DFT results

Calculations on ordered WS₁.₂₅Se₀.₇₅ in P3m1, trigonal with HSE06+D3(BJ) yield a calculated band gap of 1.07 eV.
Calculations on MgPd4Ag in Cmmm with r²SCAN yield a calculated band gap of 0.00 eV.
With r2SCAN+rVV10, we obtain for C₃H₄Cl₂N₄O₄ in Cc, monoclinic a calculated band gap of 2.08 eV.
With HSE06, we obtain for EuYSi₂O₇ in C2, monoclinic a calculated band gap of 3.45 eV.
With r²SCAN, we obtain for Na₂Au₂P₂S₆ in C2, monoclinic a calculated band gap of 2.16 eV.
Calculations on Rb2UI4Cl2 in C2/m with HSE06 yield a calculated band gap of 2.46 eV.
Calculations on Rb₂BeGeO₄ in Fddd, orthorhombic with HSE06 yield a calculated band gap of 5.41 eV.
Calculations on Zr₃Cu₃SiGe₂ in P6̄2m, hexagonal with LDA yield a calculated band gap of 0.00 eV.
With r2SCAN+rVV10, we obtain for SrCa₂Cu₂ in Cmc2₁, orthorhombic a calculated band gap of 0.00 eV.
Calculations on Cd2GeAs4 in Pnma with DD-r2SCANH with spin-orbit coupling yield a calculated band gap of 0.66 eV.
With HSE06, we obtain for GaY₂Ag in Fm3̄m, cubic (lattice fixed to that of MgY₂Ag) a calculated band gap of 0.00 eV.
Calculations on NiAg₅In₄ in C2/m, monoclinic ((001)-plane biaxial strain: -1.2%) with HSE06 yield a calculated band gap of 0.00 eV.
Calculations on Cs2RbGaOS2 in P21/c with DD-r2SCANH with spin-orbit coupling yield a calculated band gap of 5.05 eV.
With HSE12s, we obtain for Cs₂PdS₂ (010) in Immm, orthorhombic (d_slab = 18.4 Å) a calculated band gap of 1.77 eV.
With HSE06, we obtain for Ti₂Ru₂CN in Imm2, orthorhombic a calculated band gap of 0.00 eV.
In experiments on MgGeN2 (Pna21), the band gap is 4.28 eV (film, optical transmittance). With HSE06+D3(BJ), we obtain for MgGeN₂ (magnesium germanium nitride) in R3m, rhombohedral a calculated band gap of 1.53 eV.
Calculations on TiSnS₂Se₂ in C2/m, monoclinic ((100)-plane biaxial strain: +1.6%) with HSE06 yield a calculated band gap of 0.00 eV.
With HSE06, we obtain for MnCrS4 in P2/m a calculated band gap of 0.00 eV.
With LDA, we obtain for AgCuHgGeSe₄ in I4̄, tetragonal ((100)-plane biaxial strain: +1%) a calculated band gap of 0.00 eV.
As measured, SrNb2O6 (P21/c) has a band gap of 4.18 eV (powder, UV-vis diffuse reflectance absorption edge). Calculations on SrNb₂O₆ (strontium metaniobate) in Pbam, orthorhombic with HSE06 yield a calculated band gap of 4.12 eV.
Calculations on CdGaAsS in R3m, rhombohedral ((0001)-plane biaxial strain: -1%) with GW (G₀W₀@HSE06) yield a calculated band gap of 1.79 eV.
With r²SCAN, we obtain for La₂IrCu in P2₁/m, monoclinic a calculated band gap of 0.00 eV.
Calculations on CaGeN2 in I-42d with GW (G₀W₀@HSE06) yield a calculated band gap of 4.59 eV.
With LDA+U, we obtain for Tl₂MnF₅ in P4/mmm, tetragonal a calculated band gap of 1.23 eV.